Cu2VZrGe4 [P4mm] / DFT-r2SCAN / E above hull 51 meV per atom / atomization energy per atom 4.50 eV per atom / density of states at the Fermi level 0.22 per eV per atom / γ_band 4.08 mJ/(mol K²) / density 7.64 g cm⁻³
AlInLa2 [Imm2] / DFT-r2SCAN / E above hull 32 meV per atom / atomization energy per atom 3.99 eV per atom / density of states at the Fermi level 0.42 per eV per atom / γ_band 3.96 mJ/(mol K²) / density 6.07 g cm⁻³
ReTbB4 [Pbam] / DFT-r2SCAN (remark: 4f levels left out) / E above hull 0.0 meV per atom / density of states at the Fermi level 0.25 per eV per atom / γ_band 3.54 mJ/(mol K²) / density 10.34 g cm⁻³ / formation enthalpy with spin-orbit coupling -0.637 eV per atom
Cs3Tl2NpSe6 [C2/m] / r2SCAN+rVV10 / E above hull 93 meV per atom / atomization energy per atom 3.42 eV per atom / density of states at the Fermi level 0.43 per eV per atom / γ_band 12.1 mJ/(mol K²) / density 6.39 g cm⁻³ / formation enthalpy with spin-orbit coupling -1.054 eV per atom
CaLa5Ag6 [Cmmm] / DFT-r2SCAN / E above hull 9 meV per atom / atomization energy per atom 3.52 eV per atom / density of states at the Fermi level 0.78 per eV per atom / γ_band 22.0 mJ/(mol K²) / density 6.99 g cm⁻³
Co2YAs2 [I4/mmm] / DFT-r2SCAN / E above hull 102 meV per atom / atomization energy per atom 4.57 eV per atom / density of states at the Fermi level 0.33 per eV per atom / γ_band 3.85 mJ/(mol K²) / density 7.55 g cm⁻³
MoTe2 (molybdenum ditelluride) [C2/m] / r2SCAN+rVV10 / E above hull 17 meV per atom / atomization energy per atom 3.96 eV per atom / density of states at the Fermi level 0.24 per eV per atom / γ_band 1.65 mJ/(mol K²) / density 7.41 g cm⁻³ / formation enthalpy with spin-orbit coupling -0.286 eV per atom; vs observed: MoTe2 (P21/m): formation enthalpy -84 kJ/mol (powder, 298.15 K, quoted from O'Hare and Hope); MoTe2 (P63/mmc): cohesive energy 4.05 eV per atom (heats of formation), density 7.7 g/cm³
AgSrTe2 [I4/mmm] / r2SCAN+rVV10 / E above hull 63 meV per atom / atomization energy per atom 3.52 eV per atom / density of states at the Fermi level 0.11 per eV per atom / γ_band 1.08 mJ/(mol K²) / density 6.49 g cm⁻³ / formation enthalpy with spin-orbit coupling -0.983 eV per atom
Zn2ScGe [P4/mmm] / DFT-r2SCAN / E above hull 37 meV per atom / atomization energy per atom 3.15 eV per atom / density of states at the Fermi level 0.26 per eV per atom / γ_band 2.44 mJ/(mol K²) / density 6.32 g cm⁻³
IrRhCrMo [Pmmm] / DFT-r2SCAN / E above hull 71 meV per atom / atomization energy per atom 5.59 eV per atom / density of states at the Fermi level 0.73 per eV per atom / γ_band 6.88 mJ/(mol K²) / density 13.08 g cm⁻³ / formation enthalpy with spin-orbit coupling -0.174 eV per atom
CuPt4Sc5 [P4/mmm] / DFT-r2SCAN / E above hull 27 meV per atom / atomization energy per atom 5.78 eV per atom / density of states at the Fermi level 0.54 per eV per atom / γ_band 12.7 mJ/(mol K²) / density 10.11 g cm⁻³ / formation enthalpy with spin-orbit coupling -1.090 eV per atom
Y4IrTe2S [P2/m] / r2SCAN+rVV10 / E above hull 37 meV per atom / atomization energy per atom 5.72 eV per atom / density of states at the Fermi level 0.57 per eV per atom / γ_band 10.72 mJ/(mol K²) / density 6.66 g cm⁻³ / formation enthalpy with spin-orbit coupling -1.580 eV per atom
Au7Pd4Zr [P-1] / DFT-r2SCAN / E above hull 45 meV per atom / atomization energy per atom 4.12 eV per atom / density of states at the Fermi level 0.36 per eV per atom / γ_band 10.3 mJ/(mol K²) / density 15.57 g cm⁻³ / formation enthalpy with spin-orbit coupling -0.295 eV per atom
NiV2Te5 [Cmcm] / r2SCAN+rVV10 / E above hull 93 meV per atom / atomization energy per atom 3.78 eV per atom / density of states at the Fermi level 0.68 per eV per atom / γ_band 12.80 mJ/(mol K²) / density 6.54 g cm⁻³ / formation enthalpy with spin-orbit coupling -0.367 eV per atom
AlZn8Ag4 [Pmm2] / DFT-r2SCAN / E above hull 54 meV per atom / atomization energy per atom 2.06 eV per atom / density of states at the Fermi level 0.23 per eV per atom / γ_band 7.2 mJ/(mol K²) / density 7.96 g cm⁻³
IrLa3Sb [Pnma] / r2SCAN+rVV10 / E above hull 0.0 meV per atom / atomization energy per atom 5.64 eV per atom / density of states at the Fermi level 0.81 per eV per atom / γ_band 9.55 mJ/(mol K²) / density 7.99 g cm⁻³ / formation enthalpy with spin-orbit coupling -1.019 eV per atom